orthorhombic TiIF3 (space group Cmcm) by r2SCAN+D4 => density 3.50 g/cm³, energy above competing phases 55 meV/atom
tetragonal cesium aluminum hydride Cs2AlH5 (space group I4mm) by at 0 K, r2SCAN => largest clamped Pockels coefficient r 3.36 pm/V, largest clamped n³r 16.7 pm/V, clamped n³r over the permittivity along the field in the best direction 2.39 pm/V
rock-salt scandium arsenide by AM05 => Poisson's ratio (Hill average) 0.246, longitudinal speed of sound in a polycrystal 5.775 km/s, transverse speed of sound in a polycrystal 3.354 km/s, elastic Debye temperature 409.2 K
tetragonal magnesium zinc sulfide MgZn2S3 (space group I-4m2) by PET-OMAD-S (machine-learned potential) => formation energy -1.02 eV/atom
tetragonal BaBr2Cl4 (space group I4/mmm) by r2SCAN, of the electrons alone, at long wavelengths => birefringence 0.940
hexagonal Ni6Ge2As (space group P-62m), without spin polarization by DFT-r2SCAN => bulk modulus 175 GPa
BeCO3 (space group Fddd) by DFT-HSE06 => calculated band gap 7.68 eV
tetragonal BaMn4SiP2 (space group P4/mmm) by DFT-r2SCAN => density 4.75 g/cm³, energy above competing phases 82 meV/atom, cohesive energy 4.00 eV/atom
trigonal Sc2SF2 (space group P-3m1) by DFT-PBEsol => formation energy -2.77 eV/atom
monoclinic K2PtAt6 (space group P2_1/c) by r2SCAN+rVV10 => volume 39.5 Å³/atom
cubic LuPd2Al intermetallic (space group Fm-3m) by DFT-r2SCAN => magnetic moment 0.00 μB/atom
cubic spinel cadmium chromite, ferromagnetic by PBE+U => largest spin moment on one atom 2.868 μB
cubic potassium lead oxide K2Pb2O3 (space group I2_13) by DFT-r2SCAN => density 5.95 g/cm³, energy above competing phases -55 meV/atom, cohesive energy 3.69 eV/atom [expt.: density = 5.98 g/cm³ (cubic)]
CaSiN2 (space group Pna21) by DFT-r2SCAN => shear modulus 71 GPa, Young's modulus 183 GPa
tetragonal Cs2OsONI5 (space group I4mm) by DFT-HSE06 => calculated least direct gap 2.69 eV, calculated band gap with spin-orbit coupling 2.25 eV
greenockite (cadmium sulfide) by PET-OMAD-S (machine-learned potential) => volume 24.8 Å³/atom [expt.: volume = 25.12 Å³/atom (diffraction)]
cubic barium zinc tungstate (space group Fm-3m), 4 GPa by DFT-PBEsol => lowest optical phonon at the zone centre (negative if imaginary) 106.8 cm⁻¹, mean lattice thermal conductivity at 300 K 5.051 W/(m K), mean lattice thermal conductivity at 300 K with a single isotope of each element 5.087 W/(m K)
Mn3F8 (space group P21/c) by r2SCAN+U+rVV10 => density 3.67 g/cm³, energy above competing phases 24 meV/atom
tetragonal SrTmPb intermetallic (space group I4/mmm) by DFT-r2SCAN => density 7.56 g/cm³, energy above competing phases 16 meV/atom, states at Fermi level 0.32 per eV per atom
tetragonal calcium indium nitride CaInN (space group P4/nmm) by r2SCAN+rVV10, from the Fermi surface => mean plasma frequency 4.81 eV
orthorhombic ordered NiGe0.5Si0.5 (space group Pmm2) by DFT-PBE => density of states within about 0.2 eV of the Fermi level 0.296 states/eV per atom, mean Fermi velocity 5.901 10⁵ m/s
CoAlF6 (space group Cmm2) by r2SCAN+U => largest atomic moment 3.13 μB, magnetisation 0.00 T, lead of parallel spins over the best other order -138 meV per magnetic atom
NbWCo6 (space group P-6m2) by DFT-PBEsol => density 11.56 g/cm³, mean distance to the nearest neighbour 2.455 Å, lattice constant a 5.070 Å, lattice constant c 4.066 Å, mean distance from the Nb site to its 12 nearest neighbours 2.543 Å
rhombohedral ScSbSeTe2 (space group R3m), isolated sheet, 2L by DFT (LDA) (remark: doubtful) => surface ionization energy 4.32 eV
tetragonal SrPb5Sn2 intermetallic (space group I4/mmm), wavelength: 532, thickness: 10 by DFT-PBEsol => least plasma energy over polarisations 4.89 eV, reflectance at 532 nm 81 %, plasmonic quality −ε1/ε2 at 532 nm 1.63, lightness L* 92, redness a* -3, yellowness b* 2
As2PoTe2 (space group C2/m) by DFT-HSE06 => calculated least direct gap 0.66 eV
Sr3CrSbO7 (space group I4mm) by r2SCAN+U => magnetic moment 0.00 μB/atom
BaRh4Ge2Sb (space group P4/mmm) by DFT-r2SCAN => density 8.58 g/cm³, cohesive energy 4.91 eV/atom, states at Fermi level 0.39 per eV per atom
trigonal Li2MgPb3 intermetallic (space group P-3m1) by r2SCAN with the coupling to phonons => Sommerfeld coefficient γ in r2SCAN 8.88 mJ/(mol K²)
AlBN2 (space group P3m1), -2.4% biaxial strain in the (10-10) plane by DFT-PBEsol => volume 8.0 Å³/atom
monoclinic yttrium zinc iron oxide Y2ZnFeO6 (space group P2_1/c), double counting: following, kelvin: 600 by PBEsol+DMFT at 600 K => magnetic ions' share of the states at the poorer edge of that gap 37 %
orthorhombic dihydroxyaluminum sodium carbonate (space group Imma) by DFT-r2SCAN => magnetic moment 0.00 μB/atom